| formula | symmetry | case | theory | remark | highest Γ-point phonon frequency [cm-1] | observed |
|---|---|---|---|---|---|---|
| Rb2SrP2O6 | C2/m, #12 | - | r2SCAN | without LO-TO splitting | 1072 | - |
| CuF3 | R-3c, #167 | - | r2SCAN | without LO-TO splitting | 562 | - |
| Ba2CuSbO6 | I4/mmm | - | r2SCAN | has imaginary modes; without LO-TO splitting | 706 | - |
| MoNi2 | Fd-3m, #227 | on the lattice of NbNi2 | PBEsol | without LO-TO splitting | 390 | - |
| LaCoPb | P4/nmm, #129 | - | r2SCAN | doubtful; without LO-TO splitting | 163 | - |
| 1T-HfS2 | P-3m1 | at 2 GPa | rev-vdW-DF2 | without LO-TO splitting | 340 | HfS2 (P-3m1) at ambient pressure: highest zone-centre phonon = 338 cm⁻¹ (Raman at room temperature) |
| PdNiAuIn | Pmmm, #47 | -3% biaxial strain in the (001) plane, other dimensions held | HSE03 | without LO-TO splitting | 227 | - |
| BaCu2F6 | P2_1/m, #11 | - | r2SCAN | without LO-TO splitting | 492 | - |
| Li2InAlS2Se2 | P1, #1 | - | MACE-MPA-0 (machine-learned potential) | without LO-TO splitting | 396 | - |
| Cr2O3 | R-3c, #167 | - | LAK | without LO-TO splitting | 671 | - |
| KLiWO4 | I-4, #82 | - | LDA | doubtful: it relaxed to a cell whose proportions differ from the given one's by over 8%; without LO-TO splitting | 952 | - |
| Sr2Mg3F10 | C2/m, #12 | - | r2SCAN | has imaginary modes; without LO-TO splitting | 567 | - |
| RuPt | P4/mmm, #123 | +1.12% shear strain between [001] and [100] | r2SCAN | without LO-TO splitting | 206 | - |
| Pb3CdS2Se2 | R3m, #160 | - | r2SCAN | without LO-TO splitting | 234 | - |
| cubic Na3SbSe4 | - | - | PBEsol | without LO-TO splitting | 248 | - |
| MgCd2HgTe4 | P-42m | at 1 GPa | LDA | without LO-TO splitting | 269 | - |
| In4GaPAs4 | Imm2, #44 | - | SevenNet-0 (machine-learned potential) | without LO-TO splitting | 296 | - |
| Hg3BeSe4 | I-42m, #121 | - | r²SCAN+rVV10 | without LO-TO splitting | 453 | - |
| CTAS (Ca3Al3TaSi2O14) | - | - | r2SCAN | without LO-TO splitting | 1000 | - |
| Li2HfCl6 | R-3, #148 | -3% uniaxial strain along [11-20], other dimensions held | r²SCAN+D3(BJ) | without LO-TO splitting | 345 | - |
| SnSi2Ge3 | P3m1, #156 | - | PET-OMAD-S (machine-learned potential) | without LO-TO splitting | 375 | - |
| TiPtNiZn | I-4m2, #119 | -2.25% uniaxial strain along [100] | HSE06 | without LO-TO splitting | 281 | - |
| LiSr2NH2 | Pnma, #62 | - | r2SCAN | without LO-TO splitting | 875 | - |
| Sr3InO | Pm-3m, #221 | - | PBEsol | without LO-TO splitting | 220 | - |